DFT results

r2SCAN meta-GGA predicts that rhombohedral CuOSSc [R-3m, #166] has a highest lattice vibrational frequency of 641 1/cm, a highest long-wavelength LO phonon frequency ωLO of 641 1/cm, an average phonon frequency ⟨ω⟩ of 259 1/cm, a Debye temperature from the mean lattice vibrational frequency of 496 K, a maximum phonon gap width Δω_max of 7 1/cm and a vibrational energy at 0 K of 48.1 meV per atom.

When LuO4P (I41/amd) is measured, the Debye temperature is 495.1 K (single crystal, from elastic constants). r2SCAN meta-GGA gives zircon-type LuO4P [I4_1/amd, #141] a highest lattice vibrational frequency of 1193 1/cm, a highest long-wavelength LO phonon frequency ωLO of 1193 1/cm, an average phonon frequency ⟨ω⟩ of 482 1/cm, a Debye temperature from the mean lattice vibrational frequency of 924 K, a maximum phonon gap width Δω_max of 302 1/cm and a vibrational energy at 0 K of 89.6 meV per atom.

r2SCAN meta-GGA gives AgVAsO6 [C2/c] a highest lattice vibrational frequency of 744 1/cm, an average phonon frequency ⟨ω⟩ of 395 1/cm, a Debye temperature from the mean lattice vibrational frequency of 757 K, a maximum phonon gap width Δω_max of 25 1/cm, a vibrational energy at 0 K of 73.4 meV per atom and a specific isochoric heat capacity cv at T = 298 K of 0.494 kJ/(kg K).

r2SCAN+rVV10 gives orthorhombic HfPbS3 [Pnma, #62] a highest lattice vibrational frequency of 341 1/cm, an average phonon frequency ⟨ω⟩ of 179 1/cm, a Debye temperature from the mean lattice vibrational frequency of 344 K, a maximum phonon gap width Δω_max of 13 1/cm, a vibrational energy at 0 K of 33.3 meV per atom and a specific isochoric heat capacity cv at T = 298 K of 0.239 kJ/(kg K).